Simulation summary

* tetragonal ordered Zr3In0.5Ga0.5 [#123]: r2SCAN convex hull distance ΔE_hull 25 meV per atom, cohesive energy per atom 5.24 eV atom⁻¹, N(EF) 0.68 per eV per atom, band value of the electronic specific heat coefficient 6.44 mJ/(mol K²), ρ 7.10 g/cc
* tetragonal PdAg2Zn5 [#139]: r2SCAN convex hull distance ΔE_hull 28 meV per atom, cohesive energy per atom 2.33 eV atom⁻¹, N(EF) 0.26 per eV per atom, band value of the electronic specific heat coefficient 4.96 mJ/(mol K²), ρ 9.15 g/cc
* CaIr2B2 [Fddd]: r2SCAN convex hull distance ΔE_hull 0.0 meV per atom, cohesive energy per atom 6.52 eV atom⁻¹, N(EF) 0.14 per eV per atom, band value of the electronic specific heat coefficient 1.70 mJ/(mol K²), ρ 10.12 g/cc, formation energy with SOC -0.762 eV atom⁻¹
* orthorhombic CaRh2Al10 [#63]: r2SCAN convex hull distance ΔE_hull 0.0 meV per atom, cohesive energy per atom 4.33 eV atom⁻¹, N(EF) 0.16 per eV per atom, band value of the electronic specific heat coefficient 4.8 mJ/(mol K²), ρ 4.07 g/cc
* trigonal TaNb2Se2S4 [#156]: r²SCAN+rVV10 convex hull distance ΔE_hull 41 meV per atom, cohesive energy per atom 5.51 eV atom⁻¹, N(EF) 0.45 per eV per atom, band value of the electronic specific heat coefficient 9.54 mJ/(mol K²), ρ 5.68 g/cc, formation energy with SOC -1.113 eV atom⁻¹
* monoclinic MnGa [#12]: r2SCAN convex hull distance ΔE_hull 49 meV per atom, cohesive energy per atom 3.22 eV atom⁻¹, N(EF) 0.37 per eV per atom, band value of the electronic specific heat coefficient 1.76 mJ/(mol K²), ρ 7.24 g/cc
* CoSc6Se5 [C2/m]: r2SCAN convex hull distance ΔE_hull 0.0 meV per atom, cohesive energy per atom 5.04 eV atom⁻¹, N(EF) 0.21 per eV per atom, band value of the electronic specific heat coefficient 5.9 mJ/(mol K²), ρ 4.88 g/cc
* tetragonal Y2PdAu3Al4 [#115]: r2SCAN convex hull distance ΔE_hull 16 meV per atom, cohesive energy per atom 4.53 eV atom⁻¹, N(EF) 0.44 per eV per atom, band value of the electronic specific heat coefficient 10.5 mJ/(mol K²), ρ 8.52 g/cc, formation energy with SOC -0.857 eV atom⁻¹
* tetragonal Rh2CrSi [#139]: r2SCAN convex hull distance ΔE_hull 0.0 meV per atom, cohesive energy per atom 5.34 eV atom⁻¹, N(EF) 0.38 per eV per atom, band value of the electronic specific heat coefficient 3.64 mJ/(mol K²), ρ 9.10 g/cc
* tetragonal UPd2Ge2 [#139]: r2SCAN convex hull distance ΔE_hull 0.0 meV per atom, cohesive energy per atom 4.88 eV atom⁻¹, N(EF) 0.66 per eV per atom, band value of the electronic specific heat coefficient 7.80 mJ/(mol K²), ρ 10.69 g/cc, formation energy with SOC -0.588 eV atom⁻¹
* tetragonal SrLa2MgCo [#123]: r2SCAN convex hull distance ΔE_hull 109 meV per atom, cohesive energy per atom 3.19 eV atom⁻¹, N(EF) 0.70 per eV per atom, band value of the electronic specific heat coefficient 8.20 mJ/(mol K²), ρ 4.74 g/cc
* monoclinic Ca3Zr2TaN6 [#12]: r2SCAN convex hull distance ΔE_hull 0.0 meV per atom, cohesive energy per atom 6.20 eV atom⁻¹, N(EF) 0.15 per eV per atom, band value of the electronic specific heat coefficient 4.3 mJ/(mol K²), ρ 6.14 g/cc, formation energy with SOC -1.670 eV atom⁻¹
* trigonal Hf3GeCN [#164]: r2SCAN convex hull distance ΔE_hull 88 meV per atom, cohesive energy per atom 7.08 eV atom⁻¹, N(EF) 0.27 per eV per atom, band value of the electronic specific heat coefficient 3.84 mJ/(mol K²), ρ 12.26 g/cc, formation energy with SOC -1.187 eV atom⁻¹
* tetragonal ThGa2 [#141]: r2SCAN convex hull distance ΔE_hull 0.0 meV per atom, cohesive energy per atom 4.61 eV atom⁻¹, N(EF) 0.13 per eV per atom, band value of the electronic specific heat coefficient 0.93 mJ/(mol K²), ρ 9.27 g/cc, formation energy with SOC -0.747 eV atom⁻¹; vs measured: formation enthalpy = -165.3 kJ/mol (298.15 K, high-temperature gallium solution calorimetry)
* Sc6Al2CO [Fm-3m]: r2SCAN convex hull distance ΔE_hull 0.0 meV per atom, cohesive energy per atom 5.35 eV atom⁻¹, N(EF) 0.49 per eV per atom, band value of the electronic specific heat coefficient 11.5 mJ/(mol K²), ρ 3.35 g/cc
* monoclinic Cs2KCu2Cl6 [#12]: r²SCAN+rVV10 convex hull distance ΔE_hull 49 meV per atom, cohesive energy per atom 3.29 eV atom⁻¹, N(EF) 0.62 per eV per atom, band value of the electronic specific heat coefficient 16.2 mJ/(mol K²), ρ 3.13 g/cc